crystal	space group	case	functional	computed energy gap [eV]	experiment
NiCuAl	Imm2	-	LDA	0.00	-
Nowotny–Juza LiZnN	-	-	DD-RSH-CAM with spin-orbit coupling	2.14	band gap 1.98 eV (photoacoustic spectroscopy)
Na2PdC2	P-3m1	-	HSE	1.50	smallest direct gap 2.09 eV (powder, diffuse reflectance)
IrI3F2	C2/m	-	rev-vdW-DF2	0.00	-
sulvanite Cu3VS4	P-43m	-	r2SCAN+rVV10	1.19	optical gap 1.3 eV (at an unstated temperature, by infrared absorption)
LiTaSiO5	P21/c	-	HSE	5.55	-
BeF2	I-42d	-	HSE	10.72	-
Lu3TaO7	P-1	-	r2SCANh	4.79	-
CsCuF6	R-3	-	HSE	2.87	-
MgFeF6	P-1	-	r2SCANh	1.72	-
K2SnSiH6	Pm	-	G0W0 with spin-orbit coupling	3.54	-
NbOCl3	P-421m	+3.6% uniaxial strain along [100]	GLLB-SC	4.81	-
rock-salt BaS	Fm-3m	-	HSE	3.09	band gap 3.78 eV (rock salt, indirect)
zinc-blende SiGe	F-43m	-0.8% biaxial strain in the (001) plane	GW (G₀W₀@PBE)	0.94	Si0.5Ge0.5 (alloy, amorphous): optical gap 1.45 eV (film, hydrogenated a-Si,Ge:H, about 50 at.% Ge, glow discharge, Tauc plot)
MgZn4O5	P3m1	+0.5% biaxial strain in the (0001) plane	GGA-PBEsol	0.91	Zn0.8Mg0.2O (alloy, wurtzite, P63mc): optical gap 3.75 eV (film, 300 K, nominal composition, Mg fraction 0.1725 by EDX, Tauc plot of absorption)
TlInBr2	Pmmn	-	HSE	2.19	-
Na2NiO2	I4/mmm	-	HSE	3.43	-
LiScS2	Cm	-	r²SCAN	1.71	-
CrZnSbTe	R3m	-	r²SCAN	0.00	-
Sr2PdGe2O7	C2/c	-	r²SCAN	2.20	-
SnFeGe	Ima2	spins ferromagnetic	r²SCAN	0.00	-
SrZrF6	Cmme	-	PBE0	9.60	-
KSrHgSb	F-43m	-	HSE	1.37	-
La2PtO4	I4/mmm	on the lattice of La2NiO4	GGA-PBEsol	0.00	-
Na6Mg2(CO3)4(SO4)	Fd-3	-	GW (G₀W₀@r2SCAN)	8.57	-
CsGaSiO4	P63	-	HSE	5.98	-
GeSe2	Fdd2	-	LDA	1.19	GeSe2 (P21/c): band gap 2.74 eV (at an unstated temperature)
AsF3	Pna21	-	GW (G₀W₀@r2SCAN)	9.84	-
LiBaCl3	I4/mcm	-	HSE	5.78	-
KZnP	P63/mmc	-	DD-RSH-CAM with spin-orbit coupling	1.96	-
ScCu2InO4	P-3m1	+1.5% biaxial strain in the (0001) plane	HSE	2.05	-
alpha-MgH2	P42/mnm	+0.5% uniaxial strain along [110]	PBE0	5.50	-